DFT (r2SCAN) predicts that Ba3ZnIrO6 in C2/c has a vibrational entropy (50 K) of 33 J/(mol K), a vibrational entropy (100 K) of 98 J/(mol K), a vibrational entropy (200 K) of 213 J/(mol K), a vibrational entropy (298 K) of 301 J/(mol K), a vibrational entropy (600 K) of 476 J/(mol K) and a vibrational entropy (1000 K) of 613 J/(mol K).
DFT (r2SCAN) gives Na3Li3Sc2F12 in Ia-3d, no. 230 a vibrational entropy (50 K) of 32 J/(mol K), a vibrational entropy (100 K) of 126 J/(mol K), a vibrational entropy (200 K) of 320 J/(mol K), a vibrational entropy (298 K) of 472 J/(mol K), a vibrational entropy (600 K) of 788 J/(mol K) and a vibrational entropy (1000 K) of 1034 J/(mol K).
DFT (r2SCAN) gives Y5Si4 in P21/c, no. 14 a vibrational entropy (50 K) of 23.4 J/(mol K), a vibrational entropy (100 K) of 88.2 J/(mol K), a vibrational entropy (200 K) of 203.4 J/(mol K), a vibrational entropy (298 K) of 283.5 J/(mol K), a vibrational entropy (600 K) of 434.7 J/(mol K) and a vibrational entropy (1000 K) of 548.1 J/(mol K).
r2SCAN+rVV10 gives CsTmCoS3 in Cmcm a vibrational entropy (50 K) of 31.2 J/(mol K), a vibrational entropy (100 K) of 78.6 J/(mol K), a vibrational entropy (200 K) of 154.8 J/(mol K), a vibrational entropy (298 K) of 208.2 J/(mol K), a vibrational entropy (600 K) of 308.4 J/(mol K) and a vibrational entropy (1000 K) of 384.0 J/(mol K).
DFT (r2SCAN) gives Mg2Se3O8 in C2/c, no. 15 a vibrational entropy (50 K) of 21 J/(mol K), a vibrational entropy (100 K) of 68 J/(mol K), a vibrational entropy (200 K) of 168 J/(mol K), a vibrational entropy (298 K) of 255 J/(mol K), a vibrational entropy (600 K) of 445 J/(mol K) and a vibrational entropy (1000 K) of 602 J/(mol K).
DFT (r2SCAN) gives ZnTeO4 in P2/c, no. 13 a vibrational entropy (50 K) of 6.0 J/(mol K), a vibrational entropy (100 K) of 25.8 J/(mol K), a vibrational entropy (200 K) of 70.8 J/(mol K), a vibrational entropy (298 K) of 109.8 J/(mol K), a vibrational entropy (600 K) of 198.0 J/(mol K) and a vibrational entropy (1000 K) of 270.6 J/(mol K).
DFT (r2SCAN) predicts that MgZrIrIn in F-43m, no. 216 has a vibrational entropy (50 K) of 14.4 J/(mol K), a vibrational entropy (100 K) of 46.8 J/(mol K), a vibrational entropy (200 K) of 99.6 J/(mol K), a vibrational entropy (298 K) of 135.6 J/(mol K), a vibrational entropy (600 K) of 202.8 J/(mol K) and a vibrational entropy (1000 K) of 253.2 J/(mol K).
DFT (r2SCAN) gives half-Heusler MgPtSb a vibrational entropy (50 K) of 13.8 J/(mol K), a vibrational entropy (100 K) of 40.5 J/(mol K), a vibrational entropy (200 K) of 81.9 J/(mol K), a vibrational entropy (298 K) of 109.5 J/(mol K), a vibrational entropy (600 K) of 160.2 J/(mol K) and a vibrational entropy (1000 K) of 198.3 J/(mol K).
r2SCAN+U gives Y3Al3Cr2O12 in Ia-3d a vibrational entropy (50 K) of 8 J/(mol K), a vibrational entropy (100 K) of 52 J/(mol K), a vibrational entropy (200 K) of 178 J/(mol K), a vibrational entropy (298 K) of 302 J/(mol K), a vibrational entropy (600 K) of 588 J/(mol K) and a vibrational entropy (1000 K) of 828 J/(mol K).
DFT (r2SCAN) predicts that Mg2SnF6 in P-31m, no. 162 has a vibrational entropy (50 K) of 21.6 J/(mol K), a vibrational entropy (100 K) of 67.5 J/(mol K), a vibrational entropy (200 K) of 157.5 J/(mol K), a vibrational entropy (298 K) of 228.6 J/(mol K), a vibrational entropy (600 K) of 372.6 J/(mol K) and a vibrational entropy (1000 K) of 484.2 J/(mol K).
r2SCAN+U predicts that brannerite-type MnV2O6 has a vibrational entropy (50 K) of 8.1 J/(mol K), a vibrational entropy (100 K) of 37.8 J/(mol K), a vibrational entropy (200 K) of 106.2 J/(mol K), a vibrational entropy (298 K) of 164.7 J/(mol K), a vibrational entropy (600 K) of 295.2 J/(mol K) and a vibrational entropy (1000 K) of 403.2 J/(mol K). Experimentally, it has a standard entropy of 198.7 J/(mol K) (298 K).
r2SCAN+rVV10 predicts that α-SnS in Pnma has a vibrational entropy (50 K) of 12.6 J/(mol K), a vibrational entropy (100 K) of 31.0 J/(mol K), a vibrational entropy (200 K) of 58.8 J/(mol K), a vibrational entropy (298 K) of 77.2 J/(mol K), a vibrational entropy (600 K) of 111.0 J/(mol K) and a vibrational entropy (1000 K) of 136.4 J/(mol K). Experimentally, SnS (Pnma) has a standard entropy of 77 J/(mol K) (298 K, marked uncertain).
DFT (r2SCAN) predicts that K2PdC2 in P-3m1, no. 164 has a vibrational entropy (50 K) of 25.5 J/(mol K), a vibrational entropy (100 K) of 64.0 J/(mol K), a vibrational entropy (200 K) of 121.0 J/(mol K), a vibrational entropy (298 K) of 161.0 J/(mol K), a vibrational entropy (600 K) of 238.0 J/(mol K) and a vibrational entropy (1000 K) of 298.0 J/(mol K).
DFT (r2SCAN) gives ZnPd2PtO6 in Cmmm, no. 65 a vibrational entropy (50 K) of 12 J/(mol K), a vibrational entropy (100 K) of 45 J/(mol K), a vibrational entropy (200 K) of 118 J/(mol K), a vibrational entropy (298 K) of 184 J/(mol K), a vibrational entropy (600 K) of 331 J/(mol K) and a vibrational entropy (1000 K) of 451 J/(mol K).
DFT (r2SCAN) predicts that cotunnite HfO2 in Pnma, no. 62 has a vibrational entropy (50 K) of 3.6 J/(mol K), a vibrational entropy (100 K) of 13.8 J/(mol K), a vibrational entropy (200 K) of 36.0 J/(mol K), a vibrational entropy (298 K) of 55.8 J/(mol K), a vibrational entropy (600 K) of 99.9 J/(mol K) and a vibrational entropy (1000 K) of 136.2 J/(mol K). In the lab, HfO2 (phase not stated) shows a standard entropy of 59.3 J/(mol K) (298 K).
DFT (r2SCAN) predicts that Fe2AlB2 MAB phase has a vibrational entropy (50 K) of 1.0 J/(mol K), a vibrational entropy (100 K) of 10.5 J/(mol K), a vibrational entropy (200 K) of 43.0 J/(mol K), a vibrational entropy (298 K) of 74.5 J/(mol K), a vibrational entropy (600 K) of 146.5 J/(mol K) and a vibrational entropy (1000 K) of 206.5 J/(mol K). Experimentally, it has a standard entropy of 92.9 J/(mol K) (polycrystal, 298 K, from heat capacity measured from 4.2 K).
DFT (r2SCAN) predicts that Ba3Nb2O7 in I4/mmm, no. 139 has a vibrational entropy (50 K) of 24 J/(mol K), a vibrational entropy (100 K) of 82 J/(mol K), a vibrational entropy (200 K) of 196 J/(mol K), a vibrational entropy (298 K) of 288 J/(mol K), a vibrational entropy (600 K) of 478 J/(mol K) and a vibrational entropy (1000 K) of 625 J/(mol K).
DFT (r2SCAN) predicts that CaY2ZrO6 in R3, no. 146 has a vibrational entropy (50 K) of 10 J/(mol K), a vibrational entropy (100 K) of 43 J/(mol K), a vibrational entropy (200 K) of 126 J/(mol K), a vibrational entropy (298 K) of 198 J/(mol K), a vibrational entropy (600 K) of 352 J/(mol K) and a vibrational entropy (1000 K) of 475 J/(mol K).
r2SCAN+rVV10 gives CaY2S4 in Fd-3m a vibrational entropy (50 K) of 20.3 J/(mol K), a vibrational entropy (100 K) of 65.8 J/(mol K), a vibrational entropy (200 K) of 151.2 J/(mol K), a vibrational entropy (298 K) of 212.1 J/(mol K), a vibrational entropy (600 K) of 329.0 J/(mol K) and a vibrational entropy (1000 K) of 417.2 J/(mol K).
DFT (r2SCAN) predicts that Sr2V2O7 in C2/m, no. 12 has a vibrational entropy (50 K) of 26 J/(mol K), a vibrational entropy (100 K) of 80 J/(mol K), a vibrational entropy (200 K) of 177 J/(mol K), a vibrational entropy (298 K) of 254 J/(mol K), a vibrational entropy (600 K) of 416 J/(mol K) and a vibrational entropy (1000 K) of 548 J/(mol K).
r2SCAN+U predicts that CrWF6 in R-3, no. 148 has a vibrational entropy (50 K) of 13.6 J/(mol K), a vibrational entropy (100 K) of 48.8 J/(mol K), a vibrational entropy (200 K) of 121.6 J/(mol K), a vibrational entropy (298 K) of 181.6 J/(mol K), a vibrational entropy (600 K) of 305.6 J/(mol K) and a vibrational entropy (1000 K) of 404.0 J/(mol K).
DFT (r2SCAN) gives SrCu2O2 in I41/amd a vibrational entropy (50 K) of 18.5 J/(mol K), a vibrational entropy (100 K) of 54.5 J/(mol K), a vibrational entropy (200 K) of 110.5 J/(mol K), a vibrational entropy (298 K) of 150.5 J/(mol K), a vibrational entropy (600 K) of 230.0 J/(mol K) and a vibrational entropy (1000 K) of 292.0 J/(mol K).
r2SCAN+U predicts that MgNi2AsO6 in P1, no. 1 has a vibrational entropy (50 K) of 4 J/(mol K), a vibrational entropy (100 K) of 23 J/(mol K), a vibrational entropy (200 K) of 84 J/(mol K), a vibrational entropy (298 K) of 147 J/(mol K), a vibrational entropy (600 K) of 292 J/(mol K) and a vibrational entropy (1000 K) of 412 J/(mol K).
r2SCAN+U predicts that Bi2NiO6 in P42/mnm has a vibrational entropy (50 K) of 13.5 J/(mol K), a vibrational entropy (100 K) of 51.3 J/(mol K), a vibrational entropy (200 K) of 127.8 J/(mol K), a vibrational entropy (298 K) of 191.7 J/(mol K), a vibrational entropy (600 K) of 329.4 J/(mol K) and a vibrational entropy (1000 K) of 439.2 J/(mol K).